The first ionization potential of scandium (Sc) is 6.56 eV.

The first ionization potential of titanium (Ti) is 6.83 eV.